DFT results

Q: What does rev-vdW-DF2 give for CdI2-type titanium(IV) telluride?
A: The atomic volume is 26.5 Å³/atom.
As measured, it has a volume of 26.76 Å³/atom (diffraction).

Q: What does r2SCAN+rVV10 give for rhombohedral TaSe2 (tantalum(IV) selenide) (R-3m)?
A: The atomic volume is 22.3 Å³/atom.
In the lab, TaSe2 (P63/mmc) shows a volume of 21.75 Å³/atom (diffraction).

Task: estimate the r2SCAN+U result for monoclinic MnSr2O4 (P2_1/c).
Answer: atomic volume 14.8 Å³/atom
In the lab, MnSr2O4 (I4/mmm) shows a volume of 12.80 Å³/atom (diffraction).

Q: What does HSE06 hybrid DFT give for MoCo2B4 (Immm)?
A: The atomic volume is 8.0 Å³/atom.
In experiments on it, the volume is 8.34 Å³/atom (diffraction).

Q: What does r2SCAN meta-GGA give for trigonal RbFrTeF6 (P3)?
A: The atomic volume is 19.2 Å³/atom.

Task: estimate the PBEsol+U result for trigonal FeBaSeO6 (P312).
Answer: atomic volume 13.4 Å³/atom

Task: estimate the r2SCAN meta-GGA result for tetragonal PtNa2H4 (I4/mmm).
Answer: atomic volume 12.7 Å³/atom
Experimentally, it has a volume of 13.49 Å³/atom (diffraction).

Q: What does r2SCAN+rVV10 give for orthorhombic YSb2 (Cmce)?
A: The atomic volume is 27.6 Å³/atom.

Task: estimate the rVV10 result for monoclinic C12H12O4 (C2/m) (at 3 GPa).
Answer: atomic volume 7.6 Å³/atom
Measurements on C12H12O4 (C2/m) at ambient pressure find a volume of 9.20 Å³/atom (293 K, diffraction).

Task: estimate the r2SCAN meta-GGA result for rhombohedral Zn3RuCa2 (R-3m).
Answer: atomic volume 18.6 Å³/atom

Q: What does r2SCAN+rVV10 give for Cs3Ca2F7 (I4/mmm)?
A: The atomic volume is 20.8 Å³/atom.

Task: estimate the r2SCAN+U+rVV10 result for trigonal VBr2 (vanadium dibromide) (P-3m1).
Answer: atomic volume 25.6 Å³/atom

Task: estimate the SCAN result for RuN2 (Pnnm) (+1.5% uniaxial strain along [001]).
Answer: atomic volume 9.0 Å³/atom

Task: estimate the revTPSS result for CaAg4Al (Cmmm).
Answer: atomic volume 19.6 Å³/atom

Task: estimate the DFT (PBEsol) result for tetragonal Mn4PdCo2 (I4mm) (remark: not the ground state; doubtful).
Answer: atomic volume 11.0 Å³/atom

Task: estimate the r2SCAN meta-GGA result for LaMnIn5 (P4/mmm).
Answer: atomic volume 25.2 Å³/atom

Q: What does DFT-LDA give for cubic In4Cr (Im-3m)?
A: The atomic volume is 22.5 Å³/atom.

Task: estimate the r2SCAN meta-GGA result for a random alloy of Ta0.75Zr2.25AlC2 (P63/mmc).
Answer: atomic volume 15.2 Å³/atom

Task: estimate the optPBE-vdW result for tetragonal Ba2N (dibarium nitride) (P4/nmm).
Answer: atomic volume 44.4 Å³/atom
As measured, Ba2N (R-3m) has a volume of 35.03 Å³/atom (293 K, diffraction).

Task: estimate the r2SCAN+SOC result for Ag3Si (Cmmm).
Answer: atomic volume 16.7 Å³/atom

Task: estimate the r2SCAN meta-GGA result for orthorhombic CuNiCa (Imma).
Answer: atomic volume 15.8 Å³/atom

Task: estimate the MS-B86bl result for trigonal Zn2Li2CaBa (P-3m1).
Answer: atomic volume 28.6 Å³/atom

Q: What does PET-OMAD-S (machine-learned potential) give for monoclinic Lu10PN (P2/m)?
A: The atomic volume is 24.5 Å³/atom.

Task: estimate the r2SCAN meta-GGA result for monoclinic NiRuPt2Si4 (Pm).
Answer: atomic volume 14.0 Å³/atom